Simulation summary

Q: What does GGA-PBEsol give for cubic Zr (Fm-3m)?
A: The density is 6.801 g/cc, the mean nearest-neighbour distance is 3.158 Å, the lattice parameter along the a axis is 4.466 Å and the ⟨d_NN⟩ (Zr site, 12-fold coordination) is 3.158 Å.
In the lab, Zr (hcp, P63/mmc) shows a density of 6.49 g/cm³ (298 K).

Task: estimate the r²SCAN result for tetragonal EuPt2Al2 (P4/nmm).
Answer: density 10.35 g/cc, energy relative to competing phases 18 meV atom⁻¹ and Fermi-level density of states 0.65 per eV per atom

Q: What does HSE give for PdICl (P21212)?
A: The computed E_g (direct) is 1.67 eV.

Q: What does PET-OMat-S (machine-learned potential) give for hexagonal Ti2ScN (P6_3/mmc)?
A: The bulk elastic modulus is 107 GPa.

Q: What does GGA-PBE give for a (010)-oriented film of TiSi (~10 Å thick, outermost Ti replaced by Mo)?
A: The work function Φ is 4.24 eV.

Q: What does GGA-PBEsol give for cubic Ca3AsN (Im-3)?
A: The density is 3.33 g/cc.

Q: What does r²SCAN give for trigonal Mg2SiO4 (P-3m1)?
A: The computed band-gap energy is 5.62 eV.
Experiment gives Mg2SiO4 (forsterite, olivine, Pnma) a band gap of 8.8 eV (approximate).

Q: What does VASP (PBEsol with hybrid band edges) give for ZnTe grown at 500 °C (anion share 0.1) with As at a doping level of 10^16.75 cm⁻³?
A: The base-10 logarithm of the hole concentration per cm³ is 16.72, the acceptor transition level relative to the VBM is 0.0495 eV, the log10 of the compensating charge density in e/cm³ is 13.23 and the supersaturation Δμ is -0.474 eV.

Q: What does HSE give for rhombohedral Pb2CdWO6 (R-3) (non-spin-polarized)?
A: The computed E_g (direct) is 3.54 eV and the density is 9.61 g/cc.

Q: What does GGA-PBEsol give for orthorhombic InBr (Cmcm)?
A: The density is 5.342 g/cc, the mean nearest-neighbour distance is 2.988 Å, the lattice parameter along the a axis is 4.470 Å, the cell length b is 12.03 Å, the unit-cell parameter c is 4.502 Å and the ⟨d_NN⟩ (Br site, 5-fold coordination) is 3.172 Å.
When it is measured, the density is 4.96 g/cm³ (orthorhombic, 298 K) and a = 4.46, b = 12.39, c = 4.73 Å (diffraction, on the paper's own axes).

Task: estimate the PET-OMAD-S (machine-learned potential) result for orthorhombic LaPd (Cmcm) (remark: doubtful: it relaxed to a cell whose proportions differ from the given one's by over 8%).
Answer: lowest zone-center optical phonon frequency (negative if imaginary) 55.70 1/cm

Q: What does r2SCAN+rVV10 give for orthorhombic KMnFeP2 (Cmme)?
A: The magnetization M is 0.00 μ_B/atom.

Q: What does the Bethe-Salpeter equation (on r2SCAN's bands) give for monoclinic LiSn(NH2)3 (P2_1/c)?
A: The first bright exciton's total oscillator strength is 2.35 per nm³, the singlet–triplet exchange splitting of the lowest exciton is 672.4 meV, the oscillator strength of the first bright exciton along its strongest polarization direction is 7.1 per nm³, the E_b^BSE (lowest singlet exciton) is 0.794 eV, the E(first bright exciton) − E(S_1) is 0.000 meV and the energy of the first non-dark singlet exciton relative to the lowest singlet is 0.000 meV.

Q: What does r²SCAN give for 2H-Si?
A: The lattice parameter along the a axis is 3.829 Å, the unit-cell parameter c is 6.336 Å, the density is 2.318 g/cc, the mean nearest-neighbour distance is 2.351 Å, the distance from silicon to the closest atom in its first coordination shell is 2.351 Å and the longest Si–neighbour distance in the first coordination sphere is 2.369 Å.
As measured, it has a = 3.8, c = 6.28 Å (δ, hP4, metastable, decompressed from β-Si). As measured, Si (Fd-3m) has a density of 2.3283 g/cm³ (293 K).

Q: What does r2SCAN+rVV10 give for cubic Sr2ZnWO6 (Fm-3m)?
A: The volume is 12.4 A^3/atom.
Experiment gives it a volume of 12.59 Å³/atom (diffraction).

Q: What does GGA-PBE give for Ge substituting for Si (GeSi) (site 4 of 4) in monoclinic ordered W0.75Mo0.25Si2 (P2/m) (site fraction 1/16)?
A: The density of electronic states g(E) within roughly 0.4 eV on either side of the Fermi level is 0.139 states/eV per atom.

Task: estimate the r²SCAN result for monoclinic Ba2B7O8N3 (C2).
Answer: shear modulus μ 34 GPa and E 89 GPa

Q: What does PET-OMat-S (machine-learned potential) give for tetragonal Nb2CN (P4/mmm) (+4.5% [100] uniaxial strain, lateral dimensions fixed)?
A: The energy relative to the unstrained structure is 28.56 meV atom⁻¹ and the stress along the uniaxial loading direction (positive for tension) is 17.32 GPa.

Task: estimate the r²SCAN result for rhombohedral Cs3NaRuH6 (R-3m).
Answer: density 3.43 g/cc, energy relative to competing phases 63 meV atom⁻¹, E_coh per atom 2.36 eV atom⁻¹ and Fermi-level density of states 0.07 per eV per atom

Q: What does r²SCAN give for YPtAl (Pnma)?
A: The planar-surface α_s is 42 %, the plasmonic quality factor −ε_1/ε_2 at 450 nm is 0.22, the reflectance (450 nm) is 49 % and the reflectivity difference ΔR between polarisations at λ = 450 nm is 27 points.

Q: What does GGA-PBEsol give for rhombohedral ScTiC2 (R-3m)?
A: The computed band-gap energy is 0.00 eV.

Q: What does r2SCAN+rVV10 give for cubic Ba2IrTaO6 (Fm-3m)?
A: The density is 9.33 g/cc, the energy relative to competing phases is 8 meV atom⁻¹ and the E_coh per atom is 6.49 eV atom⁻¹.

Task: estimate the GLLB-SC result for an atomically thin sheet of ordered Hf0.5Zr0.5S2 (in-plane uniaxial ε = +2%, ⊥ shortest lattice translation).
Answer: reciprocal of the direction-averaged inverse hole effective mass 0.316 m_0

Task: estimate the GGA-PBE result for tetragonal Gd2HfO4Te (P4/mmm).
Answer: density 8.74 g/cc, energy relative to competing phases 105 meV atom⁻¹ and E_coh per atom 6.60 eV atom⁻¹